Computed values

HSE06 predicts that InBF4 [Pmn21] has a calculated lowest direct bandgap of 5.40 eV and a calculated band gap with SOC of 5.32 eV. r2SCAN+U gives Na6Fe2(CO3)4(SO4) [Fddd] a largest sphere-integrated spin magnetic moment of 3.48 μB, an average spin splitting in the highest 1 eV of occupied states of 0.021 eV, an average spin splitting within 1 eV above the conduction band minimum of 0.016 eV and an energy by which the best altermagnetic configuration is favored over the best non-altermagnetic one of 0.2 meV per magnetic atom. r²SCAN gives Ca2Au2Zn3 [C2/m] an average Bader charge of Ca of 1.39 e, an average Bader charge of Au of -1.32 e and an average Bader charge of Zn of -0.05 e. PBEsol predicts that LaNi2Al3 [P6/mmm] has an atomic volume of 17 Å^3/atom. Experiment gives LaNi2Al3 (Cmcm) a volume of 17.06 Å³/atom (diffraction). r²SCAN gives the (100) surface of delta-Ni2Si (spin-unpolarized) a WF of 4.8 eV. As measured, Ni2Si (Pnma) has a work function of 4.79 eV (polycrystal). HSE06 predicts that NaGdIn2Br6 [C2] has a calculated lowest direct bandgap of 3.56 eV. HSE06+D3 gives Se2S [P1] (-3.6% biaxial strain in the (001) plane) a calculated band gap Eg of 2.3 eV. r²SCAN predicts that NaAgBe2F6 [C2/c] has an occupation n_4d per Ag atom of 10, a band center ε_4d − E_VBM of occupied Ag states of -0.62 eV, an occupation n_2p per F atom of 5.7 and a band center ε_2p − E_VBM of occupied F states of -4.03 eV. HSE06 predicts that ZrNiZnSi2 [I-4m2] has a formation energy of -0.6 eV atom⁻¹. r2SCAN+rVV10 gives the (001) surface of ZnInGeAs3 [Cm] (ending in As over In) a WF of 3.8 eV. r2SCAN with HSE06 band edges gives the Mg(In) defect in AgZn3InS5 [P1] (1a site at x = 0.5, y = 0.74, z = 0.2, growth conditions giving the lowest defect formation energy) (remark: further charges may be stable) a formation energy for EF in the middle of the band gap of 0.12 eV. MS-PBEl gives Y5RuAl4 [P4/mmm] (constrained to the Sc5RuAl4 lattice) a N(E) within ~0.2 eV of EF of 0.253 states/eV per atom.